First-principles data

With PET-OMAD-S (machine-learned potential), we obtain for Cu (copper) a mean linear thermal expansion coefficient at 300 K of 15.73 10⁻⁶/K, a mean Grüneisen parameter at 300 K of 2.081, a heat capacity at constant pressure at 300 K of 24.19 J/(mol K) and an entropy at 298.15 K of 31.74 J/(mol K). Measurements on it find a linear thermal expansion coefficient of 16.7 10⁻⁶/K (293 K, selected literature value), a Grüneisen parameter of 1.96 (fcc), a heat capacity of 24.4 J/(mol K) (fcc, 293 K) and a standard entropy of 33 J/(mol K) (cubic).
With a learned potential, harmonic, at constant volume, on a structure that the potential relaxed and DFT didn't, we obtain for Nb$_{3}$Co$_{3}$Sb$_{4}$ (I$\bar{4}$3d) (element: Sb) a harmonic heat capacity at 298 K by a learned potential of 234 J/(mol K).
With GGA-PBEsol, we obtain for Ga3Sb2As (I-4m2) a lowest optical phonon at the zone centre (negative if imaginary) of 51.49 cm⁻¹, a mean linear thermal expansion coefficient at 300 K of 6.605 10⁻⁶/K, a mean Grüneisen parameter at 300 K of 0.751, a heat capacity at constant pressure at 300 K of 142.62 J/(mol K) and an entropy at 298.15 K of 222.60 J/(mol K).
Calculations on Mn$_{3}$Ni$_{4}$Be$_{2}$Tl (I4/mmm) with PET-OMat, harmonic (on a structure that the potential relaxed and DFT didn't) yield a ratio of the lowest phonon gap's upper edge to its lower (1 if there is no gap) by a learned potential of 1.66, a zero-point energy by a learned potential of 43.6 meV per atom, a vibrational entropy at 298 K by a learned potential of 286 J/(mol K) and a harmonic heat capacity at 298 K by a learned potential of 219 J/(mol K).